1. CoIr2Fe in P4/mmm, no. 123: PBEsol+DMFT highest long-lived on-site d-electron moment in the paramagnetic (PM) phase 1.446 μB, largest unscreened (instantaneous) d-shell local moment 2.215 μB, quasi-particle mass in units of the bare band mass 2.240
2. TiInZnF6 in C2/c, no. 15: HSE06 calculated band gap 3.34 eV
3. Al18Ni9Mn8Mo in C2/m, no. 12: r2SCAN bulk modulus B 130 GPa
4. InZn2Ir4Ti in P4/mmm, no. 123: r2SCAN single-crystal elastic constant C11 374 GPa, single-crystal elastic constant C12 128 GPa, single-crystal elastic constant C13 188 GPa, single-crystal elastic constant C33 306 GPa, single-crystal elastic constant C44 125 GPa, single-crystal elastic constant C66 77.5 GPa
5. LaY3Se4 in Pm-3m: r2SCAN+rVV10 interband ε2 at 3 eV 1.4, interband ε2 at 5 eV 6.2
6. BiCuSeTe, neutral Se antisite on the Te site (Se_Te) in a sheet, 32-atom cell, from the pure elements: LDA (remark: doubtful: it includes the strain energy of another functional's geometry) E_form -0.32 eV
7. substitutional Be impurity (Al or Ga site) at the AlAs/GaAs(001) interface, 1.56×10¹⁴ per cm²: HSE06 ΔE_seg (GaAs bulk → interface) 0.06 eV, ΔE_seg (AlAs bulk → interface) -0.34 eV, partition energy E_part (in AlAs − in GaAs) 0.39 eV
8. ScFePt2 in P4/mmm: r2SCAN d(log moment)/d(log volume) 0.60, hydrostatic bulk modulus 175 GPa
9. Zn2Tl3Cl2F5 in I4/mmm, no. 139: r2SCAN+rVV10 principal EFG component Vzz at the Zn site -3.20 ×10²¹ V/m², Zn quadrupolar asymmetry parameter ηQ 0.00, modulus of the zinc nuclear quadrupole coupling e²Qq/h 9.43 MHz, Zn NQR frequency ν_NQR (highest line) 2.83 MHz, principal EFG component Vzz at the Cl site 7.54 ×10²¹ V/m², Cl quadrupolar asymmetry parameter ηQ 0.00
10. GaFeMn14 (001) in Cmmm, no. 65: r2SCAN surface energy σ 1.61 J/m²
11. ZnSiAs2 in R3m, at 300 K: r2SCAN wavenumber below which vibrational modes carry 50% of the heat current 51 cm⁻¹, wavenumber below which vibrational modes carry 90% of the heat current 127 cm⁻¹
12. Rb3Ca2PuO6 in C2/m: r2SCAN+U net spin moment 0.25 μB/atom
13. Cu2Sr2S3 in C2/m, no. 12, electron transport: r2SCAN with spin–orbit coupling (remark: The undoped crystal's own electrons and holes change the coefficient by 10 μV/K or more up to 10¹⁸ per cm³ at 900 K, and the second set's often at heavier doping and lower temperature too. Those values hang on the gap, and on giving electrons and holes the same relaxation time. r2SCAN usually makes a gap too narrow. HSE06 gives these bands a gap of 1.84 eV) Seebeck coefficient (1e+18 cm⁻³ doping, 900 K) -561 μV K⁻¹, Seebeck coefficient (1e+19 cm⁻³ doping, 900 K) -418 μV K⁻¹, Seebeck coefficient (1e+20 cm⁻³ doping, 900 K) -227 μV K⁻¹, Seebeck coefficient (1e+21 cm⁻³ doping, 900 K) -70 μV K⁻¹
14. Mo4Bi7YO24 (1-10) in P1, no. 1: r2SCAN surface energy σ 0.55 J/m²
15. Pmc21 AlGaN2(100) [wurtzite (11-20)] on C2221 Y3TaO7(010): r2SCAN+rVV10 ideal work of separation (W_sep) 1.48 J/m², smallest cross-interface atomic separation 1.74 Å, interface dipole -0.0486 eV
16. LiSiB6 in Cmce, no. 64: r2SCAN conduction-band density-of-states effective mass 0.93 mₑ, effective conduction band density of states (300 K) 2.2e+19 cm⁻³, splitting between the lowest and second-lowest conduction bands 0.96 eV, hole effective mass mp* 1.4 mₑ, hole density-of-states effective mass 3.0 mₑ, effective DOS Nv (T = 300 K) 1.3e+20 cm⁻³
17. fluorite-type CoSi2 in Fm-3m, no. 225, +2% biaxial strain in the (110) plane: GFN1-xTB (tight binding) average volume per atom 13.9 Å3/atom [lab value: unstrained CoSi2 (Fm-3m): volume = 12.87 Å³/atom (diffraction)]
18. C2/c SrGeO3(10-1) on P42/mnm TiO2(110): r2SCAN+rVV10 ideal work of separation (W_sep) 0.90 J/m², smallest cross-interface atomic separation 1.87 Å, interface dipole -1.05 eV
19. sapphire (Al2O3), Zr–C complex (Zr_Al–C_Al): HSE06 (remark: shallow levels aren't counted) highest charge state in which the defect is stable 2 e
20. Nb2PtS6 in bilayer form: r2SCAN+rVV10 (remark: this method failed a lab check: work of separation) work of adhesion (Wad) 0.351 J/m²
21. ScAgSrTe3 in Cmcm, no. 63: r2SCAN+rVV10 heat of formation -1.28 eV atom⁻¹
22. Si(110) contacted by Ir: r2SCAN with HSE06 band edges Schottky barrier height for electrons 0.617 eV, Schottky barrier height for holes 0.502 eV [lab value: Ir on Si: Schottky barrier for electrons = 0.92 eV ((001) face, laterally homogeneous, image-force corrected, I/V), Schottky barrier for holes = 0.25 eV ((001) face, laterally homogeneous, image-force corrected, I/V)]
23. Cd2SSe in Pmmn, (100) surface, 7.8 Å film: N12-SX (remark: doubtful: this k-mesh is coarse for a metal) conduction band minimum below the vacuum level 4.48 eV
24. GeTe2 in Fdd2: DSH calculated band gap 1.52 eV [lab value: GeTe2 (amorphous): optical gap = 0.85 eV (film, as-deposited, 100 nm thick, Tauc plot)]
25. Zn3IrNi12 in P4/mmm, no. 123: r2SCAN d(log moment)/d(log volume) 1.16, hydrostatic bulk modulus 204 GPa
26. Pt2YGeSi in P4/nmm, no. 129: r2SCAN average volume per atom 17.8 Å3/atom
27. VCe3Rb4S8 in R-3m, no. 166: r2SCAN+rVV10 net spin moment 0.31 μB/atom
28. RbCaCrCl6 in P-31c: r2SCAN+U+rVV10 net spin moment 0.33 μB/atom
29. CoAs2O6 (0001) in P-31m, no. 162, outermost layer a half layer of Co, subsurface 3 O: r2SCAN+U surface energy σ 0.91 J/m²
30. BeMgTe2 in I-42d, no. 122, Sb atom occupying a Te lattice site (Sb_Te): the study of a defect (r2SCAN+rVV10, along one configuration coordinate) acceptor-related photoluminescence bandwidth (room temperature) 0.32 eV, defect electron-phonon coupling strength (Huang-Rhys S) 8.7
31. InNi6P in R-3m, no. 166: r2SCAN bulk modulus B 182 GPa
32. Ta2W2S3Se5 in P3m1, neutral Se-on-W antisite (site 1 of 2), 48-atom cell, from the pure elements: r2SCAN+SOC (remark: doubtful: it includes the strain energy of another functional's geometry) E_form 5.07 eV